Simulation summary

compound, space group, case, theory, remark, result, lab value
BeSiAsP, Cc, -, "r²SCAN, harmonic", -, ratio of the lowest phonon gap's upper edge to its lower (1 if there is no gap) by r2SCAN 1.2; zero-point energy by r2SCAN 63.6 meV per atom; vibrational entropy at 298 K by r2SCAN 76.8 J/(mol K), -
WZrSrO₆, P-31c, -, DFT-r2SCAN, -, isochoric heat capacity (50 K) 36.9 J/(mol K); isochoric heat capacity (100 K) 78.3 J/(mol K); isochoric heat capacity (200 K) 136.8 J/(mol K); isochoric heat capacity (298 K) 171.0 J/(mol K); isochoric heat capacity (600 K) 207.9 J/(mol K); isochoric heat capacity (1000 K) 217.8 J/(mol K), -
Ni₃KGe₂, P6₃/mmc, -, "a learned potential, harmonic, at constant volume, without any electrons' part, on a structure that the potential relaxed and DFT didn't", -, harmonic heat capacity at 298 K by a learned potential 140.4 J/(mol K), -
amorphous Cu₅₉B₂₁Pd₁₃Zr₇ alloy, -, -, DFT-r2SCAN, a learned potential made the glass, states at Fermi level 0.34 per eV per atom; bare Sommerfeld coefficient 0.95 ×10⁻⁴ k_B/K per atom, -
Pt₉MnY₂, P4/mmm, -, DFT-r2SCAN, -, energy above hull 21 meV/atom; cohesive energy 6.07 eV/atom; states at Fermi level 0.78 per eV per atom; unenhanced Sommerfeld coefficient 22.1 mJ/(mol K²); density 16.7 g/cm³; formation energy with spin-orbit coupling -0.817 eV/atom, -
VNiSe₄, P2/m, -, r²SCAN+rVV10, -, energy above hull 70 meV/atom; cohesive energy 3.97 eV/atom; states at Fermi level 0.38 per eV per atom; unenhanced Sommerfeld coefficient 5.34 mJ/(mol K²); density 5.80 g/cm³, -
Zr4In2CP, P-3m1, -, DFT-r2SCAN, -, energy above hull 42 meV/atom; cohesive energy 5.70 eV/atom; states at Fermi level 0.43 per eV per atom; unenhanced Sommerfeld coefficient 8.16 mJ/(mol K²); density 6.66 g/cm³, -
CuAgOTe, P4/nmm, -, DFT-r2SCAN, -, energy above hull 177 meV/atom; cohesive energy 3.24 eV/atom; states at Fermi level 0.35 per eV per atom; unenhanced Sommerfeld coefficient 3.28 mJ/(mol K²); density 6.69 g/cm³; formation energy with spin-orbit coupling -0.272 eV/atom, -
InRu₄Ti₃, R-3m, -, DFT-r2SCAN, -, energy above hull 9 meV/atom; cohesive energy 5.86 eV/atom; states at Fermi level 0.61 per eV per atom; unenhanced Sommerfeld coefficient 11.52 mJ/(mol K²); density 9.24 g/cm³, -
D022 vanadium trialuminide (VAl3), -, -, r²SCAN+DMFT at 600 K with a fixed double counting, -, "magnetic ions' share of the states at the poorer edge of the gap by DMFT, taken as 0 if there is no gap or a wide band sets it 0.00 %; electronic heat capacity coefficient by DMFT 2.12 mJ/(mol K²)", -
Bi12MnO20, C2, -, r²SCAN+U, -, vibrational entropy (50 K) 145 J/(mol K); vibrational entropy (100 K) 356 J/(mol K); vibrational entropy (200 K) 700 J/(mol K); vibrational entropy (298 K) 957 J/(mol K); vibrational entropy (600 K) 1478 J/(mol K); vibrational entropy (1000 K) 1888 J/(mol K), -
SnAu₄P₁₀, R3m, -, DFT-r2SCAN, -, energy above hull 1 meV/atom; cohesive energy 3.52 eV/atom; states at Fermi level 0.03 per eV per atom; unenhanced Sommerfeld coefficient 0.9 mJ/(mol K²); density 6.88 g/cm³; formation energy with spin-orbit coupling -0.140 eV/atom, -
amorphous Fe75P15C10, -, -, DFT-r2SCAN, a learned potential made the glass, vibrational entropy at 300 K 3.16 k_B per atom; zero-point energy 45.7 meV/atom, -
Al₄Fe₃Mn₂, P-3m1, -, "r²SCAN, quasi-harmonic to first order, at constant pressure, with the electrons' part, if any", -, heat capacity at constant pressure at 300 K by r2SCAN 207.0 J/(mol K), -
Y₈CN₃S₃, R-3m, -, DFT-r2SCAN, -, energy above hull 26 meV/atom; cohesive energy 6.05 eV/atom; states at Fermi level 0.33 per eV per atom; unenhanced Sommerfeld coefficient 11.6 mJ/(mol K²); density 5.07 g/cm³, -
Ta2N, P-31m, -, "r²SCAN, harmonic, at constant volume", -, harmonic heat capacity at 298 K by r2SCAN 60.9 J/(mol K), "Ta2N (P63/mmc): heat capacity = 67.8 J/(mol K) (300 K, bulk material)"
Al₂CuCo₃(110), P4mm, film thickness 5.9 Å, PBEsol+DMFT, -, electronic heat capacity coefficient γ 109.80 mJ/(mol K²), -
Ga₃Ni₂Zr, P6/mmm, -, DFT-r2SCAN, -, energy above hull 54 meV/atom; cohesive energy 4.43 eV/atom; states at Fermi level 0.36 per eV per atom; unenhanced Sommerfeld coefficient 5.16 mJ/(mol K²); density 8.05 g/cm³, -
NiLaO₃, Imma, -4.5% (001) biaxial strain, PBEsol+DMFT, -, electronic heat capacity coefficient γ 7.530 mJ/(mol K²), NiLaO3 (R-3c): Sommerfeld coefficient = 11.7 mJ/(mol K²) (on a single crystal)
MnLa₂O₆, C2/c, -, r²SCAN+U, -, isochoric heat capacity (50 K) 36.9 J/(mol K); isochoric heat capacity (100 K) 88.2 J/(mol K); isochoric heat capacity (200 K) 148.5 J/(mol K); isochoric heat capacity (298 K) 176.4 J/(mol K); isochoric heat capacity (600 K) 207.9 J/(mol K); isochoric heat capacity (1000 K) 217.8 J/(mol K), -
Rh₂Ca₃Ge₃O₁₂ garnet, -, -, DFT-r2SCAN, -, isochoric heat capacity (50 K) 38 J/(mol K); isochoric heat capacity (100 K) 136 J/(mol K); isochoric heat capacity (200 K) 286 J/(mol K); isochoric heat capacity (298 K) 370 J/(mol K); isochoric heat capacity (600 K) 458 J/(mol K); isochoric heat capacity (1000 K) 484 J/(mol K), -
V₂CrS₆, C2/m, -, PBEsol+DMFT, -, electronic heat capacity coefficient γ 15.732 mJ/(mol K²), -
Bi₂NiCoZr₂, P-4m2, -, PBEsol+DMFT, -, electronic heat capacity coefficient γ 7.260 mJ/(mol K²), -
NiNa₂H₄, I4/mmm, -, PBEsol+DMFT, -, electronic heat capacity coefficient γ 2.331 mJ/(mol K²), -
PtAgWV, Pmmm, -, PBEsol+DMFT, -, electronic heat capacity coefficient γ 11.580 mJ/(mol K²), -
SbBrO₂F₆, P2/c, -, r²SCAN+rVV10, -, vibrational entropy (50 K) 40 J/(mol K); vibrational entropy (100 K) 101 J/(mol K); vibrational entropy (200 K) 200 J/(mol K); vibrational entropy (298 K) 275 J/(mol K); vibrational entropy (600 K) 427 J/(mol K); vibrational entropy (1000 K) 549 J/(mol K), -
Ni₅Ir, C2/m, +1.6% uniaxial deformation along [001], PBEsol+DMFT, -, electronic heat capacity coefficient γ 44.772 mJ/(mol K²), -
Ga₅Co₂Hf(100), I4/mmm, film thickness 3.9 Å, PBEsol+DMFT, -, electronic heat capacity coefficient γ 76.648 mJ/(mol K²), -
AuCuBa₂, Pmc2₁, -, DFT-r2SCAN, -, energy above hull 33 meV/atom; cohesive energy 3.24 eV/atom; states at Fermi level 0.62 per eV per atom; unenhanced Sommerfeld coefficient 5.88 mJ/(mol K²); density 6.76 g/cm³; formation energy with spin-orbit coupling -0.392 eV/atom, -
HoCrO4, I41/amd, -, PBEsol+DMFT, -, electronic heat capacity coefficient γ 43.434 mJ/(mol K²), -
Sc2Hf3ZrN6, C2/m, -, DFT-r2SCAN, -, energy above hull 13 meV/atom; cohesive energy 7.18 eV/atom; states at Fermi level 0.25 per eV per atom; unenhanced Sommerfeld coefficient 7.2 mJ/(mol K²); density 9.57 g/cm³; formation energy with spin-orbit coupling -2.049 eV/atom, -
Ga₄Cu₄Mg₃, Immm, -, DFT-r2SCAN, -, energy above hull 97 meV/atom; cohesive energy 3.03 eV/atom; states at Fermi level 0.28 per eV per atom; unenhanced Sommerfeld coefficient 7.3 mJ/(mol K²); density 5.71 g/cm³, -